Simulation summary

1. Ni2(TeO3)Cl2 (P21/m): HSE06 calculated minimum direct band gap 3.89 eV, bandgap calculated with spin–orbit coupling (SOC) 3.71 eV
2. monoclinic PtI3 (C2/c, monoclinic), I-site Te, 8f lattice site located at 0.14, 0.1, 0.12: r²SCAN+rVV10 with HSE06 band edges ZPL energy for hole capture by the -1 charge state 0.84 eV, lattice relaxation energy for hole capture by the -1 charge state 0.09 eV, emission peak energy for radiative hole capture in charge state -1 0.75 eV, emission linewidth at 300 K for hole capture by the -1 charge state 0.16 eV
3. Si, defect pair of N on a lattice site and N on a lattice site: HSE06 net spin moment at charge 0 0 μB
4. NaBeSb (P63/mmc): PBEsol cell volume per atom 23 A^3/atom; vs lab value: volume 23.10 Å³/atom (diffraction)
5. schneiderhöhnite (Fe4As5O13): r²SCAN+U G 30.2 GPa, modulus of elasticity 75.3 GPa, Poisson's ratio 0.25, volumetric mass density 4.44 g cm⁻³, bulk modulus under hydrostatic loading 47.3 GPa, universal anisotropy index A^U 0.98; vs lab value: density 4.3 g/cm³ (schneiderhöhnite)
6. monoclinic Li2HfO3 (C2/c, monoclinic), Hf vacancy: r²SCAN with HSE06 band edges zero-phonon line (ZPL) for electron capture at q = -3 3.70 eV, reorganization energy for electron capture by the q = -3 defect 1.69 eV, mean energy of the phonons coupled to electron capture by a center of charge -3 54 meV, lower-bound Huang-Rhys factor for capture of an electron by the defect with charge -3 31.0, classical electron capture barrier for charge state -3 0.60 eV, E_em (radiative e⁻ capture, initial charge -3) 2.01 eV
7. BaRuO4 (P21/c): r2SCAN magnetic moment per atom 0.0 μB per atom
8. rhombohedral Sc3ZrPd4 (R-3m, rhombohedral): r2SCAN interband contribution to ε_2 at 3 eV 4.9, interband contribution to ε_2 at 5 eV 14
9. corundum-type In2O3 (R-3c): r2SCAN ΔE_f -1.8 eV/atom; vs lab value: formation enthalpy -925.92 kJ/mol (α, 298 K)
10. monoclinic AgTeSe3 (C2/m, monoclinic): r²SCAN+rVV10 400–700 nm absorption cross section per volume of a sphere in water in the small-particle limit 11 μm²/μm³, 700–1350 nm absorption cross section per volume of a sphere in water in the small-particle limit 7.0 μm²/μm³
11. LaIr5–Si(110) interface: r²SCAN with HSE06 band edges (remark: this method failed its lab check) n-type barrier height 0.68 eV, p-type barrier height 0.43 eV
12. tetragonal HfSnO4 (P-4m2, tetragonal): r2SCAN electron effective mass m* 0.31 m₀
13. monoclinic Ac2Zn3P4 (P21/m, monoclinic), ISPIN = 1: r²SCAN+rVV10 ΔE_f -1.0 eV/atom
14. sodalite-type Mg4P6N12S, N-on-S antisite defect: r²SCAN with HSE06 band edges emission linewidth at 300 K for electron capture by the 0 charge state 0.66 eV
15. YC7 (C2/m): r2SCAN calculated bandgap energy 0.0 eV
16. orthorhombic V2Ru2Ga (110) (Cmcm, orthorhombic), film 5.9 angstroms in thickness: MACE-MPA-0 (machine-learned potential) specific surface energy 2.5 J/m^2